Calculated properties

- sodium magnesium arsenide NaMgAs in P4/nmm, no. 129, +2% (001) biaxial strain: PBEsol lowest zone-center optical phonon frequency (negative if imaginary) 72.23 cm-1, average lattice thermal conductivity at room temperature 1.753 W/m-K, phonon thermal conductivity perpendicular to the c-axis at room temperature 2.031 W/m-K, lattice thermal conductivity in the c direction at room temperature 1.198 W/m-K, isotopically pure lattice thermal conductivity κ_pure at room temperature, averaged over x, y and z 1.780 W/m-K
- sodium orthovanadate in I-42m, no. 121, nonmagnetic calculation: r2SCAN crystal density 2.79 g/cm³, atomisation energy per atom 4.70 eV atom⁻¹ [experimental value: Na3VO4 (cubic): density 2.722 g/cm³]
- gamma-titanium aluminide: PBE ρλ figure of merit for basal-plane transport 8.128 10⁻¹⁶ Ω m², bulk resistivity × MFP, c direction 10.50 10⁻¹⁶ Ω m²
- CsPbBi intermetallic in C2221, no. 20: HSE06 with spin-orbit coupling calculated energy gap 0.93 eV
- elpasolite-type K2NaGaF6: r2SCAN+rVV10 crystal density 3.48 g/cm³, ΔE vs. competing phases -49 meV/atom, atomisation energy per atom 4.27 eV atom⁻¹
- tantalum thallium sulfide TaTl8S in P-3m1, no. 164: r2SCAN+rVV10 formation energy from the elements -0.16 eV atom⁻¹
- YPd2In in Fm-3m: WC density of electronic states g(E) within roughly 0.2 eV on either side of the Fermi level 0.499 states/eV per atom, average electron speed at the Fermi level 6.655 10⁵ m/s
- β-lanthanum: AM05 mean atomic volume 35.1 Å^3/atom [experimental value: volume 37.30 Å³/atom (diffraction)]
- ZrO2 in P42/nmc: AM05 calculated smallest valence-to-conduction band gap at the same k-point 4.100 eV [experimental value: ZrO2 (tetragonal, P42/nmc): smallest direct gap 5.87 eV (film, nanostructure, 5 nm layers in Al2O3 nanolaminate, Al2O3 absorption subtracted, optical transmission and reflection)]
- tungsten disulfide, nanosheet, bilayer, 0° twist, S atop W: PBE+D3(BJ) interlayer binding energy Eb of the two sheets 0.525 J/m2
- potassium tin arsenide K2SnAs2 in Ibam, no. 72: r2SCAN+rVV10 crystal density 3.48 g/cm³, ΔE vs. competing phases 14 meV/atom, atomisation energy per atom 2.82 eV atom⁻¹
- ScRh6Ir intermetallic in Fm-3m, no. 225, wavelength: 633, thickness: 10: PBEsol, from the optical spectrum ωp,intra 6.99 eV